First-principles data

formula	space group	case	lab value	theory	volume [Å³/atom]
AlNbV2	P4/mmm	-	-	r2SCAN	15.7
CuHf6SeTe	P-6	-	-	r2SCAN	19.8
NbSi4C2Ge3	Imm2	-	-	r2SCAN	16.5
Hf8Pd	I4/mmm	at 3 GPa	-	PBEsol	19.8
Hf2Pd12ScTi	I4/mmm	-1% uniaxial strain along [100]	-	PBEsol	15.1
γ-Ag2O4W	Fd-3m	-	-	RPBE	16.2
MgTe6Zn5	P3m1	+1.6% biaxial strain in the (10-10) plane	-	r2SCAN	30.0
CaKNaSn	F-43m	-	-	r2SCAN	30.7
Ag2Cl6Hf	P-31m	-	-	r2SCAN+rVV10	25.1
Ag2AlGd2Y	I4mm	-	-	SevenNet-0 (machine-learned potential)	24.7
Ba2MgRh2	Immm	-	-	r2SCAN	25.9
AlO8Te2V	P2_1/c	-	volume 13.05 Å³/atom (298 K, diffraction)	BEEF-vdW	14.2
GaInSb3Tl	Cc	-	-	HSE06	33.6
Ba8NiPt3	R-3m	-	-	r2SCAN+rVV10	43.8
RuSiTi	Pnma	-1.5% biaxial strain in the (001) plane	unstrained RuSiTi (Ima2): volume 14.16 Å³/atom (diffraction)	PBEsol	14.0
CaZnAl3	I4mm	-	-	r2SCAN	19.7
rock-salt AgCl	Fm-3m	-	volume 21.33 Å³/atom (diffraction)	vdW-DF2	24.2
Ba3IrO5	I4/mmm	-	-	r2SCAN	20.0
O12Re2Tm5	C2/m	-	volume 13.16 Å³/atom (293 K, diffraction)	r2SCAN	12.5
LaO6Ta2	Pnma	-	-	r2SCAN	13.2
CuFeNNi2	P4/mmm	-	-	r2SCAN	10.4
InVO3	P-1	-	-	r2SCAN+U	11.5
CrRh4	I4/m	+0.5% uniaxial strain along [100]	-	PBEsol	13.2
As2Ba3	I-42d	-	-	r2SCAN+rVV10	37.1
B5Ni12Sn	Immm	-	-	r2SCAN	9.6
Mo2Si	I4/mcm	-	-	r2SCAN	14.4
Ag2Be2S5Sn	P1	-	-	r2SCAN+rVV10	19.4
ScTe	P4/nmm	-	ScTe (P63/mmc): volume 24.71 Å³/atom (293 K, diffraction)	r2SCAN	25.6
Hg2IrMo2Ni3	I4mm	-	-	SG4	14.4
F6Fr2InK	Fm-3m	-	-	r2SCAN	20.4
Cs3Nb2Se11	P21/c	-	volume 33.03 Å³/atom (296 K, diffraction)	r2SCAN+rVV10	32.7
DyGe6Ni2Y3	P6/mmm	-	-	PBEsol	19.1